DFT results

We ran HSE06 on Ba5Ti4MoO15 (Cmmm) and found that its size of the largest magnetic moment inside any molybdenum atomic sphere is 1.01 Bohr magnetons.
We ran HSE06 on CsRb2AgF5 (cesium rubidium silver fluoride) (#71) and found that its size of the largest magnetic moment inside any silver atomic sphere is 0.63 Bohr magnetons.
We ran HSE06 on GdMoO4 (gadolinium molybdenum oxide) (#141) and found that its size of the largest magnetic moment inside any gadolinium atomic sphere is 6.89 Bohr magnetons and its size of the largest magnetic moment inside any molybdenum atomic sphere is 0.44 Bohr magnetons.
When Mn2TiSnO6 (manganese titanium tin oxide) (#146) is calculated with HSE06, the size of the largest magnetic moment inside any manganese atomic sphere is 4.20 Bohr magnetons.
When ScGa2MoO6 (scandium gallium molybdenum oxide) (#15) is calculated with HSE06, the size of the largest magnetic moment inside any molybdenum atomic sphere is 1.76 Bohr magnetons.
When CoPtO4 (cobalt platinum oxide) (#43) is calculated with HSE06, the size of the largest magnetic moment inside any platinum atomic sphere is 0.29 Bohr magnetons and the size of the largest magnetic moment inside any oxygen atomic sphere is 0.18 Bohr magnetons.
When ZnCr3O(PO4)3 (#11) is calculated with HSE06, the size of the largest magnetic moment inside any chromium atomic sphere is 2.46 Bohr magnetons.
When PbHgMn2Cl8 (P2/m) is calculated with HSE06, the size of the largest magnetic moment inside any manganese atomic sphere is 4.51 Bohr magnetons.
We ran HSE06 on C10H8Br2Cl2CuN2 (P21/c) and found that its size of the largest magnetic moment inside any copper atomic sphere is 0.68 Bohr magnetons.
We ran HSE06 on BiPd2F8 (bismuth palladium fluoride) (#12) and found that its size of the largest magnetic moment inside any palladium atomic sphere is 0.31 Bohr magnetons.
We ran HSE06 on CrSn2F6 (chromium tin fluoride) (#15) and found that its size of the largest magnetic moment inside any chromium atomic sphere is 3.14 Bohr magnetons.
When Sr4Fe4O11 (Cmmm) is calculated with HSE06, the size of the largest magnetic moment inside any iron atomic sphere is 3.90 Bohr magnetons and the size of the largest magnetic moment inside any oxygen atomic sphere is 0.13 Bohr magnetons. In experiments on it, the ordered moment is 3.55 μB (for Fe, the largest, as the other Fe site stays paramagnetic).
We ran HSE06 on Na2FeAlO4 (sodium iron aluminum oxide) (#10) and found that its size of the largest magnetic moment inside any iron atomic sphere is 4.04 Bohr magnetons and its size of the largest magnetic moment inside any oxygen atomic sphere is 0.21 Bohr magnetons.
When KWO(P2O7) (#14) is calculated with HSE06, the size of the largest magnetic moment inside any tungsten atomic sphere is 0.34 Bohr magnetons.
We ran HSE06 on VWO4 (vanadium tungsten oxide) (#33) and found that its size of the largest magnetic moment inside any vanadium atomic sphere is 1.53 Bohr magnetons and its size of the largest magnetic moment inside any tungsten atomic sphere is 0.44 Bohr magnetons.
We ran HSE06 on AgMn2Cl6 (silver manganese chloride) (#162) and found that its size of the largest magnetic moment inside any manganese atomic sphere is 4.36 Bohr magnetons and its size of the largest magnetic moment inside any silver atomic sphere is 0.19 Bohr magnetons.
When CoC4O4·4H2O (#15) is calculated with HSE06, the size of the largest magnetic moment inside any cobalt atomic sphere is 2.65 Bohr magnetons.
We ran HSE06 on CsBaFe2Cl8 (cesium barium iron chloride) (#12) and found that its size of the largest magnetic moment inside any iron atomic sphere is 3.74 Bohr magnetons and its size of the largest magnetic moment inside any chlorine atomic sphere is 0.11 Bohr magnetons.
When elpasolite-type (NH4)2NaFeF6 is calculated with HSE06, the size of the largest magnetic moment inside any iron atomic sphere is 4.10 Bohr magnetons.
When Ce3TiO7 (cerium titanium oxide) (#63) is calculated with HSE06, the size of the largest magnetic moment inside any cerium atomic sphere is 0.93 Bohr magnetons.
When Rb2LiCrCl6 (rubidium lithium chromium chloride) (#164) is calculated with HSE06, the size of the largest magnetic moment inside any chromium atomic sphere is 2.76 Bohr magnetons.
We ran HSE06 on Fe3TiSb2(PO4)6 (#1) and found that its size of the largest magnetic moment inside any iron atomic sphere is 4.01 Bohr magnetons and its size of the largest magnetic moment inside any oxygen atomic sphere is 0.11 Bohr magnetons.
We ran HSE06 on RbPbMoF6 (rubidium lead molybdenum fluoride) (#74) and found that its size of the largest magnetic moment inside any molybdenum atomic sphere is 1.71 Bohr magnetons.
When Lu2CuO4 (I4/mmm) is calculated with HSE06, the size of the largest magnetic moment inside any copper atomic sphere is 0.65 Bohr magnetons.
We ran HSE06 on CoFeBr6 (cobalt iron bromide) (#12) and found that its size of the largest magnetic moment inside any iron atomic sphere is 4.05 Bohr magnetons, its size of the largest magnetic moment inside any cobalt atomic sphere is 2.31 Bohr magnetons and its size of the largest magnetic moment inside any bromine atomic sphere is 0.12 Bohr magnetons.
When LiNiIrO4 (lithium nickel iridium oxide) (#74) is calculated with HSE06, the size of the largest magnetic moment inside any nickel atomic sphere is 1.60 Bohr magnetons, the size of the largest magnetic moment inside any iridium atomic sphere is 0.85 Bohr magnetons and the size of the largest magnetic moment inside any oxygen atomic sphere is 0.16 Bohr magnetons.
We ran HSE06 on K2NaPbF6 (potassium sodium lead fluoride) (#14) and found that its size of the largest magnetic moment inside any lead atomic sphere is 0.19 Bohr magnetons and its size of the largest magnetic moment inside any fluorine atomic sphere is 0.10 Bohr magnetons.
When Cs3AgHg2F9 (cesium silver mercury fluoride) (#164) is calculated with HSE06, the size of the largest magnetic moment inside any silver atomic sphere is 0.52 Bohr magnetons.
When SrCoPoO5 (#15) is calculated with HSE06, the size of the largest magnetic moment inside any cobalt atomic sphere is 2.48 Bohr magnetons.
When RbInVBr6 (rubidium indium vanadium bromide) (#163) is calculated with HSE06, the size of the largest magnetic moment inside any vanadium atomic sphere is 2.57 Bohr magnetons.
We ran HSE06 on MgFeAlCr3O8 (P1) and found that its size of the largest magnetic moment inside any iron atomic sphere is 3.32 Bohr magnetons and its size of the largest magnetic moment inside any chromium atomic sphere is 2.47 Bohr magnetons.
We ran HSE06 on NiHfON (#11) and found that its size of the largest magnetic moment inside any nickel atomic sphere is 0.74 Bohr magnetons.